Simulation summary

Q: What does DFT (PBEsol) give for IrPdSi2 (space group P4/mmm)?
A: The atomic volume is 13 Å^3/atom.

Task: estimate the DFT (PBEsol) result for zinc blende HgS.
Answer: atomic volume 26 Å^3/atom
Experiment gives it a volume of 25.05 Å³/atom (diffraction).

Q: What does Stillinger-Weber (force field) give for CdZnS2 (space group P3m1)?
A: The atomic volume is 22 Å^3/atom.

Task: estimate the DFT (PBEsol) result for CsCl-type MgPd (space group Pm-3m).
Answer: atomic volume 16 Å^3/atom
In the lab, it shows a volume of 15.78 Å³/atom (diffraction).

Q: What does DFT-LDA give for B2 GaRu ((110) in-plane biaxial strain of -1%)?
A: The atomic volume is 13 Å^3/atom.
Measurements on unstrained GaRu (Pm-3m) find a volume of 13.64 Å³/atom (diffraction).

Task: estimate the DFT (PBEsol) result for rock-salt MgS (space group Fm-3m).
Answer: atomic volume 17 Å^3/atom
In experiments on MgS (Fm-3m), the volume is 17.61 Å³/atom (diffraction).

Q: What does PBE0 give for BrFPb (space group P4/nmm)?
A: The atomic volume is 23 Å^3/atom.
In the lab, it shows a volume of 22.10 Å³/atom (diffraction).

Q: What does r²SCAN+U give for Na6NiCl8 (space group Fm-3m)?
A: The atomic volume is 23 Å^3/atom.